[r2SCAN and r2SCAN+rVV10] PrKTe4 (P4/nbm): static dielectric constant ε_0 = 11.7
[r2SCAN] FrAu2CuS2 (C2/m): static dielectric constant ε_0 = 7.1
[r2SCAN and r2SCAN+rVV10] CsErSiS4 (P212121): static dielectric constant ε_0 = 9.0
[r2SCAN] Ba3SrF8 (I4/mmm): static dielectric constant ε_0 = 7.5
[r2SCAN] TiCs2Br4Cl2 (I4/mmm): static dielectric constant ε_0 = 6.6
[PBEsol] Hf5GeN8 (R-3m) (remark: doubtful): static dielectric constant ε_0 = 67.4
[r2SCAN and r2SCAN+rVV10] GaInZnTe4 (I-4): static dielectric constant ε_0 = 11.8
[r2SCAN+U and HSE06] BaCoP2O8 (R-3): static dielectric constant ε_0 = 11.7
[r2SCAN] X2-Y2SiO5: static dielectric constant ε_0 = 11.0; vs observed: static permittivity 11.47 (greatest principal value, infrared generalized ellipsometry)
[r2SCAN and r2SCAN+rVV10] GaSe (C2/m): static dielectric constant ε_0 = 9.4; vs observed: GaSe (phase not stated): static permittivity 10.6 (in the basal plane)
[r2SCAN] Mg2SiO4 (Cmc21), +2.4% biaxial strain in (001), no Poisson relaxation: static dielectric constant ε_0 = 21.9; vs observed: unstrained Mg2SiO4 (forsterite, Pnma): static permittivity 6.2 (298 K)
[PBEsol] Zn2CdMgO4 (Pmm2) (remark: doubtful): static dielectric constant ε_0 = 9.8
[r2SCAN+U and PBEsol+U] VZnSF5 (P-1): static dielectric constant ε_0 = 6.3
[r2SCAN] Ca4Bi6O13 (Amm2): static dielectric constant ε_0 = 28.9
[revPBE+D3] cubic ZrBaO3: static dielectric constant ε_0 = 68.3; vs observed: static permittivity 40 (perovskite, ceramic)
[PBEsol] TaLiTe2 (P63/mmc) (remark: doubtful): static dielectric constant ε_0 = 19.0
[r2SCAN] Al4GaCuSe8 (P-42m): static dielectric constant ε_0 = 8.8
[r2SCAN and PBEsol+U] Mo3FeS4 (P-1): static dielectric constant ε_0 = 33.4
[AM05] Li3N (P6/mmm), (0001) biaxial strain, ε = +1% (remark: doubtful): static dielectric constant ε_0 = 11.5; vs observed: unstrained Li3N (P6/mmm): static permittivity 10.5 (in the basal plane, infrared reflectivity)
[r2SCAN] TiZrCa2Ge2O10 (P-1): static dielectric constant ε_0 = 21.0
[r2SCAN0] rock-salt RbI (Fm-3m): static dielectric constant ε_0 = 4.8; vs observed: static permittivity 4.91 (NaCl type)
[r2SCAN] Sb2O5 (C2/c): static dielectric constant ε_0 = 13.2; vs observed: Sb2O5 (phase not stated): static permittivity 20 (anodic passive film on the metal)
[r2SCAN] MoZn3O6 (R3), +2% biaxial strain in (0001), no Poisson relaxation: static dielectric constant ε_0 = 24.2
[r2SCAN+U and HSE06] Mn2CaP2 (I4/mmm): static dielectric constant ε_0 = 46.8
[PBEsol] gamma-TeO2 (P212121): static dielectric constant ε_0 = 17.5; vs observed: TeO2 (P41212): static permittivity 23.44 (single crystal)
[r2SCAN] Al2Cu2Se3S (Pm): static dielectric constant ε_0 = 5.8
[r2SCAN+D3(BJ)] NbYO4 (P2/c): static dielectric constant ε_0 = 16.3
[r2SCAN] AlLaO3 (Cmcm): static dielectric constant ε_0 = 13.6; vs observed: AlLaO3 (phase not stated): static permittivity 23.4 (substrate, microwave)
[r2SCAN] ZrHfON2 (I4mm): static dielectric constant ε_0 = 13.1
[r2SCAN and r2SCAN+rVV10] NbTaBaS6 (P3): static dielectric constant ε_0 = 18.8
[r2SCAN] CdBeSe2 (Pmn21): static dielectric constant ε_0 = 9.4
[r2SCAN+U and HSE06] MgFeGe2O6 (C2/c): static dielectric constant ε_0 = 8.5